Computed values

compound; symmetry; system; method; remark; result; experiment
Ni4As3Se5; R3, #146; -; PBEsol+DMFT at 600 K with a fixed double counting; -; "smaller of the magnetic-ion shares of the valence and conduction band edge states in DMFT, taken as 0 when no gap exists or a wide band sets it 0.0 %; electronic heat capacity coefficient by DMFT 18 mJ/(mol K²)"; -
AlB2-type ZrB2; P6/mmm, #191; -; PBEsol; -; "mean linear thermal expansivity at 300 K 4.655 10⁻⁶/K; Grüneisen parameter at 300 K 1.325; molar heat capacity at constant pressure and 300 K 48.18 J/(mol K); 298.15 K entropy 34.92 J/(mol K)"; linear thermal expansion coefficient 6.8 10⁻⁶/K (hexagonal, 298 to 1273 K), heat capacity 48.6 J/(mol K) (298 K), standard entropy 35.84 J/(mol K) (C32)
Zr2CS MAX phase; -; -; PBEsol, harmonic, at constant volume; -; isochoric heat capacity at T = 298 K from harmonic lattice dynamics (DFT-PBEsol) 81.2 J/(mol K); -
Hg2SeTe; R3m, #160; -; PBEsol; -; "lowest zone-center optical phonon frequency (negative if imaginary) 20.44 1/cm; mean linear thermal expansivity at 300 K 4.968 10⁻⁶/K; Grüneisen parameter at 300 K 0.534; molar heat capacity at constant pressure and 300 K 97.84 J/(mol K); 298.15 K entropy 206.32 J/(mol K)"; -
TaRhGe; Pnma, #62; -; a learned potential, quasi-harmonic to first order, at constant pressure, on a structure that the potential relaxed and DFT didn't; -; MLIP-predicted specific heat at constant pressure at 300 K 70.8 J/(mol K); -
cubic Rb2S; -; -; PBEsol; -; "lowest zone-center optical phonon frequency (negative if imaginary) 82.23 1/cm; mean linear thermal expansivity at 300 K 28.16 10⁻⁶/K; Grüneisen parameter at 300 K 1.391; molar heat capacity at constant pressure and 300 K 75.81 J/(mol K); 298.15 K entropy 141.51 J/(mol K)"; standard entropy 134 J/(mol K) (cubic, 298 K)
LiMg2Ag; Fm-3m, #225; element: Ag; PBEsol, harmonic, at constant volume; -; isochoric heat capacity at T = 298 K from harmonic lattice dynamics (DFT-PBEsol) 91.6 J/(mol K); -
Hf2MoGe2; P4/mbm, #127; element: Ge; a learned potential, harmonic, at constant volume, on a structure that the potential relaxed and DFT didn't; -; harmonic phonon heat capacity at 298 K calculated with a machine-learned potential 117.0 J/(mol K); -
AlGe3Si6; I-4m2; -; PBEsol, quasi-harmonic to first order, at constant pressure; -; PBEsol specific heat at constant pressure at 300 K 214 J/(mol K); -
AlB2-type HfB2; P6/mmm; -; PET-OMAD-S (machine-learned potential); -; "mean linear thermal expansivity at 300 K 4.857 10⁻⁶/K; Grüneisen parameter at 300 K 1.146; molar heat capacity at constant pressure and 300 K 50.61 J/(mol K); 298.15 K entropy 45.93 J/(mol K)"; linear thermal expansion coefficient 6.6 10⁻⁶/K (hexagonal), heat capacity 11.89 cal/(mol K) (293 K), standard entropy 10.2 cal/(mol K) (298 K)
MgLu; R-3m; -; PBEsol; -; "mean linear thermal expansivity at 300 K 14.29 10⁻⁶/K; Grüneisen parameter at 300 K 1.250; molar heat capacity at constant pressure and 300 K 49.76 J/(mol K); 298.15 K entropy 80.86 J/(mol K)"; -
rock-salt YSe; Fm-3m, #225; -; PET-OMAD-S (machine-learned potential); -; "mean linear thermal expansivity at 300 K 9.153 10⁻⁶/K; Grüneisen parameter at 300 K 1.228; molar heat capacity at constant pressure and 300 K 48.22 J/(mol K); 298.15 K entropy 73.90 J/(mol K)"; -
SrPtP2; P2/m, #10; -; PET-OMAD, quasi-harmonic to first order, at constant pressure (on a structure that the potential relaxed and DFT didn't); -; MLIP-predicted specific heat at constant pressure at 300 K 91.6 J/(mol K); -
monoclinic RuP4; -; -; PBEsol, quasi-harmonic to first order, at constant pressure; -; PBEsol specific heat at constant pressure at 300 K 101.5 J/(mol K); -
NiAs-type PtSn; -; 6 GPa; PET-OMAD-S (machine-learned potential); -; "lowest zone-center optical phonon frequency (negative if imaginary) 90.06 1/cm; mean linear thermal expansivity at 300 K 8.701 10⁻⁶/K; linear thermal expansivity normal to the c-axis at 300 K 9.701 10⁻⁶/K; αc at 300 K 6.702 10⁻⁶/K; Grüneisen parameter at 300 K 2.098; molar heat capacity at constant pressure and 300 K 48.90 J/(mol K)"; PtSn (P63/mmc) at ambient pressure: heat capacity 50.2 J/(mol K) (298.15 K)
hexagonal Laves phase ZrAl2; -; -; PET-OMat corrected by PBE, by thermodynamic integration; -; "T_melt (ML potential + DFT correction) 1834 K; heat of fusion by a potential corrected by DFT 91.5 kJ/mol; volume change on fusion from a machine-learning potential with DFT corrections 9.3 %"; melting point 1922 K
wurtzite SiC; -; 2 GPa; PBEsol; -; 298.15 K entropy 17.074 J/(mol K); SiC (α, P63mc) at ambient pressure: standard entropy 16.6 J/(mol K) (298 K)
4H-Au; P63/mmc, #194; -; PBEsol; -; "lowest zone-center optical phonon frequency (negative if imaginary) 29.33 1/cm; mean linear thermal expansivity at 300 K 14.43 10⁻⁶/K; Grüneisen parameter at 300 K 3.159; molar heat capacity at constant pressure and 300 K 25.74 J/(mol K); 298.15 K entropy 47.88 J/(mol K)"; "Au (Fm-3m): Grüneisen parameter 2.97, heat capacity 25.6 J/(mol K) (300 K); Au (fcc, Fm-3m): standard entropy 47.4 J/(mol K) (298 K); Au (phase not stated): linear thermal expansion coefficient 14.2 10⁻⁶/K (mean, mostly over 0-100 C)"
KCu2Se2; I4/mmm, #139; -; PET-OMAD-S (machine-learned potential); -; "lowest zone-center optical phonon frequency (negative if imaginary) 85.24 1/cm; mean linear thermal expansivity at 300 K 28.14 10⁻⁶/K; Grüneisen parameter at 300 K 1.622; molar heat capacity at constant pressure and 300 K 125.55 J/(mol K); 298.15 K entropy 203.80 J/(mol K)"; -
PaOsSn; P-62m, #189; element: Sn; PBEsol, harmonic, at constant volume; -; isochoric heat capacity at T = 298 K from harmonic lattice dynamics (DFT-PBEsol) 72.6 J/(mol K); -
Ta3TiC4; P4/mmm, #123; -; PBEsol; -; "lowest zone-center optical phonon frequency (negative if imaginary) 115.0 1/cm; mean linear thermal expansivity at 300 K 5.149 10⁻⁶/K; linear thermal expansivity normal to the c-axis at 300 K 5.393 10⁻⁶/K; αc at 300 K 4.661 10⁻⁶/K; Grüneisen parameter at 300 K 1.785; molar heat capacity at constant pressure and 300 K 146.96 J/(mol K)"; -
Li2ZnGeO4; Pc, #7; element: Ge; r2SCAN+rVV10, harmonic; -; "upper bound over lower bound of the lowest forbidden phonon frequency range (DFT-r2SCAN, 1 if there is none) 1.04; phonon zero-point energy computed with the r2SCAN functional 75.4 meV per atom; vibrational entropy S_vib at 298 K (r2SCAN) 131.2 J/(mol K); r2SCAN Ge-projected mean phonon frequency ⟨ω⟩ 296 1/cm; average force constant of the Ge atoms from the r2SCAN meta-GGA 595 N/m; RMS displacement of Ge along one axis at 0 K (r2SCAN) 0.0361 Å"; -
Ti; Fm-3m, #225; -; PBEsol; -; "mean linear thermal expansivity at 300 K 8.271 10⁻⁶/K; Grüneisen parameter at 300 K 1.141; molar heat capacity at constant pressure and 300 K 25.05 J/(mol K); 298.15 K entropy 34.55 J/(mol K)"; "Ti (P63/mmc): Grüneisen parameter 1.18 (at normal volume (V/V0 = 1)), heat capacity 26 J/(mol K) (293 K), standard entropy 30.7 J/(mol K) (298.15 K, evaluated compilation); Ti (hcp, P63/mmc): linear thermal expansion coefficient 8.4 10⁻⁶/K (293 to 313 K)"
RaCuScSe3; Cmcm, #63; -; PET-MAD, harmonic, on a structure that the potential relaxed and DFT didn't; -; "upper edge divided by lower edge of the lowest-frequency gap in the phonon spectrum computed with a machine-learning force field (1 without a gap) 1; zero-point energy from a machine-learned potential 22.3 meV per atom; MLIP vibrational entropy S_vib at 298 K 252.6 J/(mol K)"; -
Li2As; Fm-3m, #225; temperature: 300; PET-OMAD, anharmonic (SCPH), at 300 K, on a structure that the potential relaxed and DFT didn't; -; "SCPH atomic volume at 300 K using a machine learning interatomic potential 18.44 Å³ per atom; vibrational entropy at 300 K from SCPH with a machine-learning potential 85.5 J/(mol K)"; -
PbSnSe2; R-3m, #166; -; PBEsol; -; "lowest zone-center optical phonon frequency (negative if imaginary) 44.07 1/cm; mean linear thermal expansivity at 300 K 19.11 10⁻⁶/K; Grüneisen parameter at 300 K 2.111; molar heat capacity at constant pressure and 300 K 101.68 J/(mol K); 298.15 K entropy 194.48 J/(mol K)"; -
ThAlGeSi; Cmcm; -; PBEsol, quasi-harmonic to first order, at constant pressure; -; PBEsol specific heat at constant pressure at 300 K 96.8 J/(mol K); -
Al2NP; P-4m2, #115; -; PET-OMAD-S (machine-learned potential); -; "lowest zone-center optical phonon frequency (negative if imaginary) 211.6 1/cm; mean linear thermal expansivity at 300 K 5.713 10⁻⁶/K; Grüneisen parameter at 300 K 0.995; molar heat capacity at constant pressure and 300 K 75.76 J/(mol K); 298.15 K entropy 66.24 J/(mol K)"; -
SrS3; Pc, #7; -; PET-OMAD, quasi-harmonic to first order, at constant pressure (on a structure that the potential relaxed and DFT didn't); -; MLIP-predicted specific heat at constant pressure at 300 K 92.4 J/(mol K); -
face-centered cubic K; -; -; PBEsol; doubtful; "mean linear thermal expansivity at 300 K 59.86 10⁻⁶/K; Grüneisen parameter at 300 K 1.120; molar heat capacity at constant pressure and 300 K 26.87 J/(mol K); 298.15 K entropy 61.50 J/(mol K)"; "K (Im-3m): linear thermal expansion coefficient 83 10⁻⁶/K (295 K), Grüneisen parameter 1.34 (293 K, from expansion), standard entropy 64.18 J/(mol K) (298.15 K); K (bcc, Im-3m): heat capacity 29.6 J/(mol K) (298 K)"
B2 TbTl; -; -; PBEsol, quasi-harmonic to first order, at constant pressure, with the electrons' part, if any; -; PBEsol specific heat at constant pressure at 300 K 51.6 J/(mol K); -
KIrTe2; P-3m1, #164; element: Te; a learned potential, harmonic, on a structure that the potential relaxed and DFT didn't; -; "upper edge divided by lower edge of the lowest-frequency gap in the phonon spectrum computed with a machine-learning force field (1 without a gap) 1; zero-point energy from a machine-learned potential 24.6 meV per atom; MLIP vibrational entropy S_vib at 298 K 153.6 J/(mol K); Te-projected average phonon frequency ⟨ω⟩ (ML potential) 136 1/cm; single-axis rms vibrational amplitude of tellurium at 298 K with a machine learning interatomic potential 0.082 Å"; -